compound; space group; system; theory; remark; result; measured
GeMgN₂; I-42d; -; DFT (r2SCAN); -; E_form -0.67 eV per atom; -
ClH phase III; -; -; hybrid DFT (HSE06); -; calculated smallest direct gap 7.27 eV; -
Ni4CdB4; Pmmn; -; DFT (r2SCAN); -; "density ρ 7.80 g cm⁻³; decomposition energy ΔE_d (compound minus competing phases) 41 meV/atom; cohesive energy 5.12 eV per atom; electronic density of states at the Fermi level N(E_F) 0.28 per eV per atom"; -
Sc5SnS4; R-3m; no spin; DFT (PBE); -; E_form -1.58 eV per atom; -
Th2CN; R-3m; -; DFT (PBEsol); -; "direction-averaged CLTE (PBEsol, full QHA, T = 300 K) 5.5 10⁻⁶/K; fraction of the positive thermal expansion canceled by negative-Grüneisen modes at 300 K (PBEsol) 0.0 %; isochoric thermal pressure coefficient γ_V (PBEsol, 300 to 1000 K) 2.75 MPa/K"; -
Cu₂Se₄ThTl₂; C2/m; (001) face; HSE06, with the vacuum from r²SCAN+rVV10; -; "surface ionization energy I from DFT-HSE06 4.29 eV; EA (HSE06, most stable surface) 2.54 eV"; -
Na5TlS4; Pmn21; -; an optimally tuned hybrid (PBE-based); -; "tuned short-range exact-exchange mixing parameter 32.0 %; WF spread Ω for the orbital used to tune the hybrid 2.06 Å²"; -
BaO₃Sb; Fm-3m; -; hybrid DFT (HSE06); -; calculated bandgap 1.47 eV; smallest direct gap 2.54 eV (breathing-distorted cubic perovskite, powder, 300 K, diffuse reflectance spectroscopy)
AlGaNa₂Te₄; I-42m; -; DFT (r2SCAN); -; average volume per atom 29.3 A^3/atom; -
Na; P6₃/mmc; -; DFT (PBEsol); doubtful; "length of lattice vector a 3.681 Å; unit cell dimension c 6.037 Å; mean nearest-neighbour (NN) spacing 3.681 Å; average bond length from Na to its 12 closest atoms 3.686 Å"; a = 3.767, c = 6.154 Å (α, hP2, below 36 K)
Co4HfZrSi4; Cmmm; +3% biaxial strain in the (001) plane; DFT (r2SCAN); -; "density of electronic states g(E) within roughly 0.2 eV on either side of the Fermi level 0.470 states/eV per atom; strain energy per atom 30.09 meV/atom; ⟨σ_∥⟩ (tension positive) 11.72 GPa"; -
tetragonal rutile O₂Sn; -; -; DFT (PBEsol); without LO-TO splitting; highest optical phonon frequency at Γ 734 1/cm; highest zone-centre phonon 777 cm⁻¹ (rutile, single crystal, B2g mode)
β-CSi; -; -3% uniaxial strain parallel to [001]; DFT (PBEsol); without LO-TO splitting; highest optical phonon frequency at Γ 802 1/cm; unstrained CSi (3C (zinc blende), F-43m): highest zone-centre phonon 797.5 cm⁻¹ (292 K, FTIR reflectance)
Ca2Rh6B3; P-6m2; -; DFT (r2SCAN); -; "density ρ 8.01 g cm⁻³; decomposition energy ΔE_d (compound minus competing phases) 21 meV/atom; cohesive energy 5.64 eV per atom; electronic density of states at the Fermi level N(E_F) 0.32 per eV per atom"; -
AsMnZn; P4/nmm; -; DFT (r2SCAN); -; "density ρ 6.59 g cm⁻³; cohesive energy 2.76 eV per atom; electronic density of states at the Fermi level N(E_F) 0.401 per eV per atom"; -
CaPb; P4/mmm; -; DFT (r2SCAN); -; calculated bandgap 0.00 eV; -
vacancy-ordered double perovskite Cl₆Cs₂Te; -; -; r²SCAN+rVV10; -; average volume per atom 31.0 A^3/atom; volume 31.65 Å³/atom (diffraction)
VSi5C6; P3m1; -; DFT (r2SCAN); -; "density of electronic states g(E) within roughly 0.4 eV on either side of the Fermi level 0.124 states/eV per atom; degree of spin polarisation around E_F 67.99 %; largest local spin magnetic moment μ_spin 0.900 μ_B"; -
perovskite AlCTi₃; -; -; rev-vdW-DF2; -; density of electronic states g(E) within roughly 0.2 eV on either side of the Fermi level 0.601 states/eV per atom; -
B₇CLa₂; P4bm; spin-paired calculation; DFT (PBE); -; E_form -0.42 eV per atom; -
AsB₂Sb; P-4m2; (001)-plane biaxial strain: +1.2%; DFT (PBEsol); -; lowest optical phonon frequency at Γ (imaginary shown as negative) 153.8 1/cm; -
rutile-type O₂Os; -; -; DFT (r2SCAN); -; average volume per atom 10.8 A^3/atom; volume 10.75 Å³/atom (diffraction)
InLi₂Mg; Fm-3m; -; PET-OMAD-S (machine-learned potential); without LO-TO splitting; highest optical phonon frequency at Γ 330 1/cm; -
Zr2TaC3; I4/mmm; -; DFT (PBEsol); -; "length of lattice vector a 3.247 Å; unit cell dimension c 13.75 Å; density ρ 9.153 g cm⁻³; mean nearest-neighbour (NN) spacing 2.251 Å"; -
NiSe₂Zr; P3m1; -; DFT (r2SCAN); -; net magnetic moment μ 0.00 μB/atom; -
Al₂RuTi; F-43m; -; DFT (PBE); -; electron effective mass 0.41 m₀; -
NiAl3; P-6m2; on the lattice of AgAl3; DFT (LDA); doubtful; "density of electronic states g(E) within roughly 0.2 eV on either side of the Fermi level 0.587 states/eV per atom; mean carrier speed at the Fermi energy 5.772 10⁵ m/s"; -
Cl₂HLi; P-42₁m; -; optB86b-vdW; -; "density ρ 1.81 g cm⁻³; decomposition energy ΔE_d (compound minus competing phases) 39 meV/atom"; -
BaMo₂Nb₂O₁₂Sr₃; P-4; -; DFT (r2SCAN); -; "largest atom-resolved magnetic moment 1.35 μ_B; volume magnetization μ_0M 0.00 T; ferromagnetic stabilization energy relative to the lowest competing magnetic order -173 meV per magnetic atom"; -
AgAlO2; P63/mmc; at 8 GPa; DFT (PBEsol); -; "length of lattice vector a 2.834 Å; unit cell dimension c 12.06 Å; density ρ 6.604 g cm⁻³; mean nearest-neighbour (NN) spacing 1.936 Å; minimum first-shell coordination distance d_min of O 1.895 Å; maximum distance from O to its first-shell neighbors 2.060 Å"; AgAlO2 (P63/mmc) at ambient pressure: a = 2.896, c = 12.219 Å (diffraction)
Zn2HgSeTe2; I-4m2; -; DFT (PBEsol); -; "lowest optical phonon frequency at Γ (imaginary shown as negative) 27.62 1/cm; Tr(κ_L)/3 at 300 K 1.949 W/(m·K); phonon thermal conductivity perpendicular to the c-axis at 300 K 2.386 W/(m·K); isotopically pure lattice thermal conductivity κ_pure at 300 K, averaged over x, y and z 1.970 W/(m·K)"; -
S₂Ta; -; ultrathin sheet, bilayer, parallel stacking, S above a hollow site; PBE+rVV10L; -; density of electronic states g(E) within roughly 0.2 eV on either side of the Fermi level 0.732 states/eV per atom; -